Simulation summary

Q: What does r²SCAN give for Mn5Os3 (space group Cmmm)?
A: The volumetric mass density is 13.04 g/cm³, the decomposition energy (negative if stable) is 46 meV atom⁻¹, the cohesive energy of the solid is 5.14 eV per atom and the density of states at the Fermi level is 0.56 per eV per atom.

Q: What does HSE give for CeNiUO6 (space group P-31c)?
A: The computed energy gap is 3.00 eV.

Q: What does r2SCAN+rVV10 give for TiS2I2 (space group C2/m)?
A: The effective mass of holes at an angle of 15° to [101] is 1.2 m_e, the effective mass of holes at an angle of 13° to [10−1] is 2.3 m_e and the hole effective mass along [010] is 5.7 m_e.

Q: What does r²SCAN give for BaLa4Ti4O15 (space group P3c1)?
A: The depth of the electron polaron state below the conduction band minimum is 1.22 eV and the electron self-trapping energy is 0.48 eV.

Task: estimate the r²SCAN result for Li2RhO2F (space group P-3m1).
Answer: average volume per atom 9.1 Å^3/atom

Task: estimate the r²SCAN result for NbPd2 (space group Immm).
Answer: superconducting pairing gap 0.046 meV, London magnetic penetration depth 39 nm, coherence length 2000 nm, electronic heat capacity coefficient renormalised by electron-phonon coupling 5.8 mJ/(K² mol of formula units), electronic density of states N(EF) for both spin directions 0.58 per eV per atom and Drude plasma frequency 6.0 eV

Task: estimate the r²SCAN result for CuZnW2O8 (space group P1) (at 300 K).
Answer: median speed of heat-carrying phonons along the lowest-κ direction 1.5 km/s and median lifetime of heat-carrying phonons along the direction of lowest thermal conductivity 9.2 ps

Task: estimate the r²SCAN result for Sc3Ni2Si4 (space group Pnma).
Answer: density of states at the Fermi level 0.37 per eV per atom

Q: What does r²SCAN give for La2NpHfN4 (space group P2/m)?
A: The magnetic moment is 0.00 Bohr magnetons per atom.

Task: estimate the r²SCAN result for BaTeF6 (space group Fdd2).
Answer: shear modulus G 17.5 GPa, modulus of elasticity 45.0 GPa, Poisson's ratio ν 0.28, volumetric mass density 4.88 g/cm³, bulk modulus (K) 33.9 GPa and universal anisotropy index (5G_V/GR + KV/KR − 6) 0.64

Q: What does HSE give for PdTe2 (space group P-3m1) (+2% uniaxial strain along [11-20], other dimensions held)?
A: The computed energy gap is 0.00 eV.
Measurements on unstrained PdTe2 (P-3m1) find a band gap of 0 eV (a metal, no gap).

Q: What does r²SCAN give for Ba2AgTeO6 (space group Fm-3m)?
A: The average interband contribution to Im(ε) in the 800–2500 nm range is 2.7.

Q: What does r2SCAN+rVV10 give for C13H15N3O8 (space group P-1)?
A: The average volume per atom is 8.9 Å^3/atom.

Q: What does HISS give for Li2HgSiSe4 (space group I-42m)?
A: The bulk modulus K is 41 GPa.

Q: What does HSE give for Ca6Si2O (space group P21/c)?
A: The computed minimum vertical gap between the valence and conduction bands is 1.15 eV and the computed electronic band gap Eg with SOC included is 0.77 eV.

Q: What does r²SCAN give for Sr3Al (space group Pnma)?
A: The average volume per atom is 43.7 Å^3/atom.